DFT results

ordered Hf0.5Zr0.5O2 [#7], W_Hf, ordered alloy structure
functional: PBE0
metastable transition level above valence band (-1/-2): 5.44 eV

tetragonal CaZr(AsO4)2 [#119]
functional: hybrid DFT (HSE06)
theoretical least direct gap: 5.74 eV
theoretical band gap with spin-orbit coupling: 5.74 eV

orthorhombic LaPt2Zn [#59]
functional: DFT (r2SCAN)
volume: 20.8 Å³/atom

tetragonal ordered Cs0.5Rb0.5LiS [#99]
functional: DFT (r2SCAN)
density: 3.285 g/cm³
mean distance to the nearest neighbour: 2.825 Å
lattice constant a: 4.433 Å
lattice constant c: 7.624 Å
mean distance from the S site to its 4 nearest neighbours: 2.552 Å

tetragonal ZrPd3In2 [#123]
functional: DFT (r2SCAN)
interband ε2 (3 eV): 11
interband ε2 (5 eV): 12

orthorhombic Bi2SO6 [#64]
functional: hybrid DFT (HSE06)
theoretical smallest direct gap: 2.545 eV
median energy of the optical transitions: 7.746 eV

tetragonal ordered SrMg2Sn1.5Ge0.5 [#115]
functional: DFT (r2SCAN)
interband ε2 (3 eV): 22
interband ε2 (5 eV): 5.0

monoclinic Zr2Te [#12]
functional: r²SCAN+rVV10
colour CIELAB (L*): 72
colour CIELAB (a*): 1
colour CIELAB (b*): 3
colour CIELAB (C*): 3

tetragonal Ti2FeNi [#123]
functional: DFT (r2SCAN)
mean Bader basin volume (Ti): 10.0 Å³
mean Bader basin volume (Fe): 16.6 Å³
mean Bader basin volume (Ni): 16.7 Å³

brannerite-type cadmium metavanadate [#12], Si_V
functional: r²SCAN with HSE06 band edges
transition level above valence band (+2/+1): 0.67 eV
transition level below conduction band (+2/+1): 3.01 eV
transition level above valence band (+1/-1): 1.38 eV
transition level below conduction band (+1/-1): 2.31 eV

rhombohedral rhenium tribromide (ReBr3) [#166]
functional: r²SCAN+rVV10
distance to the next valence band: 0.00 eV

triclinic LiAg3Cd2Ge2Se6Te2 [#1]
functional: PET-OMat-S (machine-learned potential)
volume: 28.2 Å³/atom

AgZn3Al [Cm]
functional: DFT (r2SCAN)
unscreened plasma energy of free electrons: 7.98 eV
least unscreened plasma energy over polarisations: 6.87 eV
lowest plasmon: 12.13 eV
plasmonic quality −ε1/ε2 at 633 nm: 1.2
sunlight absorbed by an opaque piece: 18 %
daylight through a 10 nm film: 16 %

tetragonal Hf4PtPd [#123]
functional: DFT (r2SCAN)
lowest optical phonon at the zone centre (negative if imaginary): 58.73 cm⁻¹

tetragonal barium manganese arsenide (BaMn2As2) [#139]
functional: r²SCANh
remark: in its own antiferromagnetic order
net moment: 0.00 μB/atom

tetragonal NdCuOTe [#129]
functional: r²SCAN + SOC
undoped conductivity over relaxation time (900 K): 0.0013 ×10¹⁸ per Ω m s

orthorhombic Sc3Ag4Ge2Si2 [#71]
functional: DFT (r2SCAN)
shear modulus: 54.4 GPa
Young's modulus: 139 GPa
Poisson ratio: 0.28
density: 6.45 g/cm³
hydrostatic bulk modulus: 106 GPa
universal anisotropy index: 0.16

monoclinic CsK2YbCr2O8 [#8]
functional: r²SCAN+U
plasma frequency: 0.30 eV
rms Fermi velocity: 0.55 ×10⁵ m/s
resistivity times mean free path: 319 ×10⁻¹⁶ Ω m²
lowest plasma frequency: 0.11 eV
highest plasma frequency: 0.39 eV
resistivity times mean free path along best axis: 197 ×10⁻¹⁶ Ω m²

CrB-type YbSi [Cmcm]
functional: DFT (r2SCAN)
resistivity times mean free path along worst axis: 23.1 ×10⁻¹⁶ Ω m²

hexagonal Zr5Sn3N [#193], (10-11) surface, ZrSn-terminated, with ZrSn and ZrSn beneath and, on the other side, Zr-terminated, with N beneath
functional: DFT (r2SCAN)
mean surface energy: 1.58 J/m²
mean tensile surface stress averaged over directions: 1.6 N/m

tetragonal In2SnTe [#122], conduction electrons
functional: HSE06 + SOC
Seebeck coefficient at 900 K (doping 1e+18 per cm³): -121 μV/K
Seebeck coefficient at 900 K (doping 1e+19 per cm³): -104 μV/K

cubic FeCoAl4O8 [#216], in the unit cell of CdCoAl4O8
functional: revTPSS
theoretical band gap: 0.00 eV

tetragonal Mg2RhIr5B2 [#127]
functional: DFT (r2SCAN)
field gradient Vzz (Mg): -0.34 ×10²¹ V/m²
field gradient's asymmetry (Mg): 0.66
quadrupole coupling size (Mg): 1.62 MHz
highest NQR line (Mg): 0.454 MHz
field gradient Vzz (Rh): 4.27 ×10²¹ V/m²
field gradient's asymmetry (Rh): 0.00

TaVC [P3m1]
functional: the RPA on formation and cohesion (on r²SCAN's orbitals)
formation energy by the RPA: -0.56 eV per atom

trigonal Sc3In2GaN6 [#156]
functional: DFT-PBEsol
lowest optical phonon at the zone centre (negative if imaginary): 55.85 cm⁻¹

cubic silver phosphate (Ag3PO4) [#218]
functional: DFT-PBEsol
energy of formation: -1.06 eV/atom
measured: formation enthalpy -990 kJ/mol (cubic, 298 K)

α-lithium aluminum hydride
functional: DFT (r2SCAN)
quadrupole coupling size (Al): 3.52 MHz
highest NQR line (Al): 1.03 MHz
measured: quadrupole coupling 3.9 MHz (for Al, for ²⁷Al)

orthorhombic perovskite BaTiO3(010)/MoO3(100) heterojunction
functional: r²SCAN+rVV10 with HSE06 band edges
valence offset (film less substrate): 2.07 eV
conduction offset (film less substrate): 2.38 eV

ScPt5Si [P4/mmm], (111) surface
functional: DFT (r2SCAN)
surface energy: 2.07 J/m2

hexagonal boron nitride, As_N
functional: hybrid DFT (HSE06)
remark: further charges may be stable
transition level above valence band (+1/0): 0.59 eV
transition level below conduction band (+1/0): 4.93 eV
transition level above valence band (0/-1): 4.99 eV
transition level below conduction band (0/-1): 0.53 eV

non-crystalline SiN1.333, Ga_Si, avg. over sites
functional: hybrid DFT (HSE06)
remark: this method failed its lab check in oxides; a learned potential made the glass; the carrier often lies away from the defect
transition level above valence band (-1/-3): 3.48 eV
transition level below conduction band (-1/-3): 0.72 eV

triclinic RbPuO3(SeO3) [#1]
functional: r²SCAN+U
sizes of spin moments (with spin-orbit coupling, Pu): 0.98 μB
net spin moment (with spin-orbit coupling): 0.95 μB per formula unit